{"compound": "Ba8PdO2", "space_group": "C2/m", "system": "(001) surface, ending in O over Ba", "method": "r²SCAN+rVV10", "directionally averaged tensile surface stress [N/m]": -0.3}
{"compound": "C2NZr8", "space_group": "No. 12", "method": "r2SCAN", "real part ε1 of the complex permittivity for 633 nm light": 2.3, "ε″(633 nm)": 18}
{"compound": "double perovskite CoLa2O6Pt", "method": "HSE06", "largest magnitude of the magnetisation integrated over one Co-centred atomic sphere [μB]": 2.58, "experiment": "ordered moment 2.8 μB (monoclinic double perovskite, for Co, 12 K, neutron powder diffraction)"}
{"compound": "BaGa4O7", "space_group": "No. 31", "system": "nickel-for-gallium substitution, at (0.25, 0.19, 0.48) on the 4b Wyckoff position", "method": "r²SCAN with HSE06 band edges", "(3+/+) defect level below the bottom of the conduction band [eV]": 4.49, "(+/0) defect level above the top of the valence band [eV]": 0.95, "(+/0) defect level below the bottom of the conduction band [eV]": 3.63, "(0/−) defect level above the top of the valence band [eV]": 2.72, "(0/−) defect level below the bottom of the conduction band [eV]": 1.86}
{"compound": "BaGaRh", "space_group": "No. 129", "method": "PBEsol", "remark": "doubtful", "c-axis lattice parameter [angstrom]": 7.932, "average Ba-site bond length (9 nearest neighbors) [angstrom]": 3.337}
{"compound": "GeSn", "space_group": "No. 12", "system": "pressure: 6 GPa", "method": "r2SCAN", "atomic volume [Å³ per atom]": 26}
{"compound": "Al4EuO12Pr3", "space_group": "No. 5", "method": "HSE06", "remark": "4f levels left out", "calculated energy gap [eV]": 2.4}
{"compound": "Al2Co2Ge2Mn2Sr", "space_group": "No. 99", "method": "revTPSS", "remark": "the magnetic order is undecided", "largest atom-resolved magnetic moment [μB]": 2.30, "spontaneous magnetization [T]": 0.38, "spin polarization ratio at the Fermi energy (absolute value) [%]": 35, "energy of the lowest non-ferromagnetic order relative to the ferromagnetic state [meV per magnetic atom]": 1}
{"compound": "As3Mn3Mo", "space_group": "No. 12", "method": "r²SCAN+rVV10", "net magnetic moment μ [μ_B/atom]": 0.0}
{"compound": "As2Ga2S3Te3", "space_group": "No. 160", "system": "biaxial ε∥ = +0.5%, (0001) plane", "method": "r²SCAN+rVV10", "energy relative to the unstrained structure [meV/atom]": 0.334, "mean in-plane stress σ∥ (positive = tensile) [GPa]": 0.523}
{"compound": "As4Ca2CeTh", "space_group": "No. 10", "method": "r²SCAN+rVV10", "stiffness coefficient c46 [GPa]": 12.2}
{"compound": "Au3Pd4Y", "space_group": "No. 51", "method": "the RPA on formation and cohesion (on r²SCAN's orbitals)", "cohesive energy E_coh from ACFDT-RPA [eV atom⁻¹]": 4.06, "compound formation energy from RPA total energies [eV atom⁻¹]": -0.51}
{"compound": "Fm-3m CaO(100) on P-1 HfZrO4(101) [baddeleyite (-101)]", "method": "r²SCAN+rVV10", "interfacial work of separation [J/m2]": 1.56, "minimum distance across the interface d_min [angstrom]": 2.07, "interface dipole [eV]": -2.02}
{"compound": "Ba2Cd3O6Zn", "space_group": "No. 5", "method": "r²SCAN+D3(BJ)-ATM", "remark": "doubtful", "average electronic part of the relative permittivity": 4.725, "directionally averaged long-wavelength refractive index": 2.174}
{"compound": "monoclinic HfO2", "space_group": "P21/c", "system": "In on Hf's site", "method": "r2SCAN", "(0/−) defect level above the top of the valence band [eV]": 0.09}
{"compound": "Cu3LiS8", "space_group": "No. 148", "method": "r2SCAN", "E_f [eV atom⁻¹]": -0.3}
{"compound": "CoMo4Ta5", "space_group": "No. 123", "method": "r2SCAN", "ρλ along the worst axis [×10⁻¹⁶ Ω m²]": 18.2, "spin polarisation of the current [%]": -5}
{"compound": "Ca3Hg2", "space_group": "No. 127", "method": "r2SCAN", "average Ca Bader charge [e]": 1.25, "average Hg Bader charge [e]": -1.87}
{"compound": "Mo3Se8W", "space_group": "No. 187", "method": "r²SCAN+rVV10 and r²SCAN", "stiffness coefficient c11 [GPa]": 190, "stiffness coefficient c12 [GPa]": 45.1, "stiffness coefficient c13 [GPa]": 11.3, "stiffness coefficient c33 [GPa]": 47.9, "stiffness coefficient c44 [GPa]": 15.7}
{"compound": "AlCoCuTi", "space_group": "No. 47", "method": "LAK", "density of states within about 0.2 eV of the Fermi energy [states/eV per atom]": 0.695, "average vF [10⁵ m/s]": 3.399}
{"compound": "Nb2CTeSe", "space_group": "P3m1", "method": "HSE06", "calculated electronic band gap Eg with SOC included [eV]": 0.00}
{"compound": "rock-salt MgSe", "space_group": "Fm-3m", "system": "holes", "method": "HSE06+SOC", "(PF/τ)_max (300 K) [×10¹⁰ W/(m K² s)]": 11, "(PF/τ)_max (600 K) [×10¹⁰ W/(m K² s)]": 38, "(PF/τ)_max (900 K) [×10¹⁰ W/(m K² s)]": 72}
{"compound": "betaII-lithium orthovanadate", "method": "r2SCAN", "mean atoms-in-molecules (AIM) basin volume for Li [Å^3]": 3.0, "mean atoms-in-molecules (AIM) basin volume for V [Å^3]": 7.3, "mean atoms-in-molecules (AIM) basin volume for O [Å^3]": 16.8}
{"compound": "C16H26FeSe2Si2", "space_group": "No. 2", "method": "r²SCAN+rVV10 shifted to the HSE06 gap", "n (λ = 589 nm, E at 34° to a)": 1.68, "real part of the refractive index at 589 nm with the electric field 50° off the b axis": 1.74, "RI at 589 nm (13° from the c axis)": 1.83}
{"compound": "Cu2GaInS4", "space_group": "No. 121", "method": "r2SCAN", "dimensionless Fröhlich coupling strength for electrons": 0.244, "polaron binding energy for electrons [meV]": 8.5, "polaron effective mass m*p (electron) [m_e]": 0.14, "hole Fröhlich coupling constant": 0.558, "polaronic binding energy of a hole [meV]": 20, "h⁺ polaron eff. mass [m_e]": 0.77}
{"compound": "Ag2BO4Sc", "space_group": "No. 82", "system": "sheared by +2.4% between the [100] and [001] axes", "method": "r2SCAN", "energy relative to the unstrained structure [meV/atom]": 0.333, "shear stress [GPa]": 0.398}
{"compound": "CuDySn", "space_group": "No. 186", "method": "r2SCAN", "main component Vzz of the EFG tensor at Cu [×10²¹ V/m²]": 0.23, "EFG asymmetry parameter η at the Cu site": 0.00, "magnitude of the Cu quadrupole coupling constant [MHz]": 1.22, "highest Cu NQR frequency [MHz]": 0.611, "main component Vzz of the EFG tensor at Sn [×10²¹ V/m²]": 7.49, "EFG asymmetry parameter η at the Sn site": 0.00}
{"compound": "CsIK2O", "space_group": "No. 123", "method": "r2SCAN", "r2SCAN gap without SOC [eV]": 0.93}
{"compound": "HfGe2 (010) (Cmcm) on CoAl (100) (Pm-3m)", "method": "r²SCAN+rVV10", "interfacial work of separation [J/m2]": 4.81, "minimum distance across the interface d_min [angstrom]": 2.28, "ΔΦ (film relative to the substrate) [eV]": -0.47}
{"compound": "As2La6PtSe3", "space_group": "No. 12", "method": "r²SCAN+rVV10", "intraband plasma frequency [eV]": 2.07, "vF,rms [×10⁵ m/s]": 2.96, "ρ0λ product [×10⁻¹⁶ Ω m²]": 38.4, "minimum plasma frequency [eV]": 1.41, "largest principal plasma frequency [eV]": 2.36, "resistivity × MFP along the best axis [×10⁻¹⁶ Ω m²]": 29.9}
{"compound": "antimony thiophosphate (SbPS4)", "space_group": "No. 2", "method": "r²SCAN+rVV10", "mean atoms-in-molecules (AIM) basin volume for Sb [Å^3]": 22.2, "mean atoms-in-molecules (AIM) basin volume for P [Å^3]": 10.0, "mean atoms-in-molecules (AIM) basin volume for S [Å^3]": 30.1}
{"compound": "Ag2In2SSe3", "space_group": "No. 5", "system": "selenium vacancy, 4c position, (x, y, z) = (0.24, 0.24, 0.24)", "method": "HSE06", "(2+/0) defect level above the top of the valence band [eV]": 0.33, "(2+/0) defect level below the bottom of the conduction band [eV]": 0.83}